Calculated properties

At the r²SCAN level, LaFrF4 (Pnma, No. 62) (for T = 300 K) shows a frequency below which heat is carried in 100 nm grains (50%) of 45 cm-1 and a frequency below which heat is carried in 100 nm grains (90%) of 140 cm-1.
According to r2SCAN + spin-orbit coupling, electrons in wolframite-type ScTaO4 (P2/c) has a Seebeck coefficient at 300 K (doping 1e+18 per cm³) of -767 μV/K, a Seebeck coefficient at 300 K (doping 1e+19 per cm³) of -568 μV/K, a Seebeck coefficient at 300 K (doping 1e+20 per cm³) of -371 μV/K and a Seebeck coefficient at 300 K (doping 1e+21 per cm³) of -181 μV/K.
At the r2SCAN+rVV10 level, melt-quenched amorphous Ge23S67Si10 (remark: a learned potential made the glass) shows a density of 2.377 g/cm³, a Young's modulus of 13.406 GPa, a mean coordination of 2.660, a mean bond length of 2.204 Å and a formation energy of -0.388 eV/atom.
At the r²SCAN level, Co2Nb2Mg (P4/mbm, No. 127) shows a field gradient Vzz (Mg) of 1.04 ×10²¹ V/m², a field gradient's asymmetry (Mg) of 0.00, a quadrupole coupling size (Mg) of 4.99 MHz, a highest NQR line (Mg) of 1.50 MHz, a field gradient Vzz (Nb) of 6.07 ×10²¹ V/m² and a field gradient's asymmetry (Nb) of 0.62.
At the r²SCAN level, SnIn2Ag8 (C2/m, No. 12) shows a theoretical band gap with spin-orbit coupling of 0.00 eV.
At the PBEsol ΔSCF, scaled to measurement level, Al4Gd3SiO11N (F222, No. 22) (site: Gd4) shows an energy of Ce³⁺'s lowest 4f-5d absorption of 2.44 eV and an energy of Ce³⁺'s 5d-4f emission of 2.07 eV.
According to r2SCAN+rVV10, HgMgTe2 (P3m1, No. 156) has an energy above hull of 15 meV/atom, a cohesive energy of 2.47 eV/atom, a density of 5.85 g/cm³ and a formation energy with spin-orbit coupling of -0.584 eV/atom.
At the r2SCAN+rVV10 level, Fm-3m Fe3Si(111) on R-3m Bi2Te3(0001) (remark: this method failed a lab check: work of separation) shows a work of separation of 2.19 J/m².
According to r²SCAN, Ag2CaO4 (I41/a, No. 88) has a highest polar longitudinal frequency of 651 cm-1.
At the r²SCAN level, SrMg8Ir4 (I4/mmm) shows a states at the Fermi level of 0.53 per eV per atom.
According to HISS, IrRh3 (I4/mmm) has a density of states within about 0.2 eV of the Fermi level of 0.737 states/eV per atom and a mean Fermi velocity of 6.879 10⁵ m/s.
At the r²SCAN level, TaLuB4 (Immm, No. 71) shows an interband ε2 (0.5 eV) of 27, an interband ε2 (0.75 eV) of 32, an interband ε2 (1 eV) of 35, an interband ε2 (1.25 eV) of 35, an interband ε2 (1.5 eV) of 27 and an interband ε2 (2 eV) of 20.
According to r²SCAN, PtInGa (P-62m) has a width of hyperbolic range of 0.00 eV and a mean interband ε2 from 800 to 2500 nm of 63.
At the r2SCAN + spin-orbit coupling level, NiYBC (P4/nmm, No. 129) (remark: The undoped crystal's own electrons and holes change the coefficient by 10 μV/K or more up to 10²¹ per cm³ at 300 K, up to 10²¹ at 600 K and up to 10²¹ at 900 K, and the second set's often at heavier doping and lower temperature too. Those values, of which some even have their sign reversed, hang on the overlap, and on giving electrons and holes the same relaxation time. r2SCAN can close a real gap. HSE06 gives these bands no gap) shows a undoped carriers of each sign (300 K) of 2.2e+21 per cm³, a undoped carriers of each sign (600 K) of 2.3e+21 per cm³ and a undoped carriers of each sign (900 K) of 2.4e+21 per cm³.
At the r2SCAN+rVV10 level, NbRbCl6 (C2/c, No. 15) shows a bulk over shear modulus of 1.73, a longitudinal sound speed of 3.08 km/s, a transverse sound speed of 1.76 km/s, a mean sound speed of 1.95 km/s, a Debye temperature of 195 K and a minimum lattice thermal conductivity of 0.41 W/(m K).
At the r2SCAN with HSE06 band edges level, Bi vacancy in Bi4O7 (P-1) (site 2i at 0.48 0.01 0.76, in equilibrium with the phases into which the crystal would decompose) (remark: From another starting structure this defect rearranged the whole cell, so a lower form exists, its energies are upper limits, and its levels may be wrong) shows a formation energy with Fermi level in mid gap of 2.77 eV.
Experiment gives undoped V2ZrO7 (Pa-3) an optical gap of 2.05 eV (ceramic, 298 K, UV-vis absorption). According to HSE, a Sb atom occupying a Zr lattice site (Sb_Zr) in cubic V2ZrO7 (Pa-3, No. 205) (1 of 4 replaced) has a theoretical widest gap near the Fermi level of 3.590 eV and a theoretical gap between filled and empty levels of 0.000 eV.
According to DFT-LDA, Ge2SSe (P4/mmm) (remark: without LO-TO splitting) has a highest zone-center phonon of 136 cm-1.
At the r²SCAN level, AgPbMn2Cl8 (P-1) shows a Curie temperature of 149 K, a mean field temperature of 190 K, a Curie Weiss temperature of 190 K and a magnon bandwidth of 32 meV.
At the r2SCAN + spin-orbit coupling level, n-type carriers in Sc2Ba3S6 (I4/mmm, No. 139) shows a Seebeck coefficient at 300 K (doping 1e+18 per cm³) of -522 μV/K, a Seebeck coefficient at 300 K (doping 1e+19 per cm³) of -324 μV/K, a Seebeck coefficient at 300 K (doping 1e+20 per cm³) of -129 μV/K and a Seebeck coefficient at 300 K (doping 1e+21 per cm³) of -25 μV/K.
At the r²SCAN level, W2Mo5 (C2/m) shows a bulk modulus of 286 GPa.
At the GGA-PBEsol level, Pb2AuPtLa (P4/nmm, No. 129) shows a density of 12.80 g/cm³, a mean distance to the nearest neighbour of 2.859 Å, a lattice constant a of 4.668 Å, a lattice constant c of 11.26 Å and a mean distance from the Pb site to its first shell of neighbours of 2.759 Å.
At the r²SCAN level, PdLi2F6 (P42/mnm, No. 136) (remark: without LO-TO splitting) shows a highest zone-center phonon of 650 cm-1.
At the r²SCAN level, AgY2KS4 (Cmcm, No. 63) shows an energy above hull of 26 meV/atom, a cohesive energy of 4.82 eV/atom and a density of 3.92 g/cm³.
At the HSE level, VInO4 (Pnc2, No. 30) shows a theoretical least direct gap of 3.82 eV and a theoretical band gap with spin-orbit coupling of 3.69 eV.
According to r2SCAN+rVV10 with HSE06 band edges, rhombohedral KLuS2(0001) grown on cubic GaAs(111)B, fit 2 has a valence offset (film less substrate) of -1.87 eV and a conduction offset (film less substrate) of 0.102 eV.
At the r2SCAN with HSE06 band edges level, interstitial H in HfW2O8 (P213) shows a zero phonon line (hole capture at charge 0) of 4.10 eV, a relaxation energy (hole capture at charge 0) of 0.81 eV, a mean phonon energy (hole capture at charge 0) of 101 meV, a lower bound on the Huang Rhys factor (hole capture at charge 0) of 8.0, a classical barrier to nonradiative capture (hole capture at charge 0) of 3.33 eV and an emission peak if radiative (hole capture at charge 0) of 3.29 eV.
At the r2SCAN+U level, Sr2ZnNi2P4O16 (P1, No. 1) shows a bulk modulus of 73 GPa.
According to r2SCAN+rVV10, AlInNa2Te4 (I-4, No. 82) has an energy above hull of 14 meV/atom, a cohesive energy of 3.09 eV/atom, a density of 4.14 g/cm³ and a formation energy with spin-orbit coupling of -0.749 eV/atom.
According to r2SCAN with HSE06 band edges, a B atom occupying an In lattice site (B_In) in bixbyite In2O3 (Ia-3, No. 206) (24d site (0.28, 0, 0.25)) has an emission width at 300 K (electron capture at charge +1) of 0.56 eV.
According to r2SCAN+U, ScCu28La3O48 (R3, No. 146) has a volume of 9.6 Å³/atom.
At the r2SCAN+rVV10 with HSE06 band edges level, a F atom occupying a Te lattice site (F_Te) in Ag2GeTeS2 (Imm2, No. 44) shows a zero phonon line (electron capture at charge +1) of 0.59 eV, a relaxation energy (electron capture at charge +1) of 0.76 eV, a mean phonon energy (electron capture at charge +1) of 16 meV, a lower bound on the Huang Rhys factor (electron capture at charge +1) of 46.7 and a classical barrier to nonradiative capture (electron capture at charge +1) of 0.01 eV.